Within hybrid DFT (HSE06), a random alloy of In0.896Ga0.104Se (R3m) is found to have a computed band gap in the presence of spin-orbit coupling of 1.17 eV and a computed band gap bowing parameter of 0.29 eV.

Within SevenNet-0 (machine-learned potential), Co2FeSn3 (Cmmm, orthorhombic) (remark: not the ground state) is found to have a lowest zone-center optical phonon frequency (negative if imaginary) of 63.52 cm^-1.

Within r2SCAN+rVV10, monoclinic CuAl(11-2)/tetragonal ZnCN2(110) (remark: this method failed a lab check: work of separation) is found to have a work of separation of 1.06 J/m².

Within r2SCAN+rVV10, CuAu2InTe4 (I-42m, tetragonal) is found to have a C11 of 64.0 GPa, a C12 of 55.9 GPa, a C13 of 55.2 GPa, a C33 of 75.8 GPa, a C44 of 18.0 GPa and a C66 of 16.5 GPa.

Within DFT (r2SCAN), Tl3WO7 (Cmcm, orthorhombic) is found to have a DOS at the Fermi level of 0.086 per eV per atom.

Ga2Se2Te (R3m, rhombohedral) was studied in r2SCAN+rVV10, where its lowest zone-center optical phonon frequency (negative if imaginary) equals -77.47 cm^-1.

F_O in Bi2MgO4 (C2/m, monoclinic) (lattice site 4i, frac. coords [0.38, 0, 0.55]) was studied in r2SCAN with HSE06 band edges, where its zero-phonon line (ZPL) for hole capture at q = 0 equals 3.02 eV, its relaxation energy E_rel (hole capture, initial charge 0) equals 1.10 eV, its avg. phonon energy (h⁺ capture at q = 0) equals 35 meV, its lower limit of the Huang-Rhys parameter for hole capture at q = 0 equals 31.0, its classical barrier height E_b for nonradiative h⁺ capture at q = 0 equals 0.84 eV and its peak photon energy emitted if hole capture by the 0 charge state is radiative equals 1.92 eV.

BaHf4(PO4)6 (R-3, rhombohedral) was studied in DFT (r2SCAN), where its modulus of rigidity (G) equals 50.2 GPa, its Young's modulus E equals 119 GPa, its Poisson's ratio ν equals 0.19, its crystallographic density D_x equals 4.58 g cm⁻³, its bulk modulus under hydrostatic loading equals 57.9 GPa and its universal anisotropy index A^U equals 1.1.

Within DFT (r2SCAN), Y2Ru2O7 pyrochlore is found to have a formation energy from the elements of -2.46 eV per atom.

Cu(NH3)2Br (C2/c) was studied in r2SCAN+rVV10, where its mean vibrational wavenumber of the Cu sublattice equals 138 cm^-1, its mean vibrational wavenumber of the N sublattice equals 584 cm^-1, its mean vibrational wavenumber of the H sublattice equals 1704 cm^-1 and its mean vibrational wavenumber of the Br sublattice equals 72 cm^-1.

Y3RuZn (Fmmm) was studied in DFT (r2SCAN), where its reflectivity (450 nm) equals 50 %, its reflectivity (550 nm) equals 52 %, its reflectivity (633 nm) equals 53 % and its reflectivity (650 nm) equals 53 %.

Within DFT (r2SCAN), BiScO4 (Cmmm) is found to have a formation energy from the elements of -2.14 eV per atom.

Within HSE06 + spin-orbit coupling, In0.625Ga0.375As0.6875P0.3125/In0.9375Ga0.0625As0.1875P0.8125 on InP(001) is found to have a conduction band discontinuity ΔE_c (positive if higher in the second layer) of 0.149 eV, a valence band discontinuity ΔE_v (positive if higher in the first layer) of 0.233 eV, a computed E_g(first layer) of 0.810 eV and a computed E_g(second layer) of 1.19 eV.

PdSn2 (I41/acd, tetragonal) was studied in BEEF-vdW, with its ensemble's spread, where its formation energy from the elements equals -0.34 eV per atom. In experiments on it, the formation enthalpy is -150 kJ/mol (at 300 K, by direct drop calorimetry).

MgV2O2(PO4)2 (P1) was studied in r2SCAN+U, where its electron occupation of the 3d subshell per vanadium atom equals 2.9, its occupied V 3d band centre relative to the VBM equals -3.71 eV, its electron occupation of the 3p subshell per phosphorus atom equals 1.0, its occupied P 3p band centre relative to the VBM equals -6.52 eV, its electron occupation of the 2p subshell per oxygen atom equals 5.0 and its occupied O 2p band centre relative to the VBM equals -4.17 eV.

Mn2TiS4 (C2/m, monoclinic) (300 K) was studied in DFT (r2SCAN), where its a-axis κ_ph within one 100 nm crystallite equals 1.6 W/mK, its intragranular κ_lat along the b axis (grain size 100 nm) equals 2.9 W/mK and its c-axis κ_ph within one 100 nm crystallite equals 1.5 W/mK.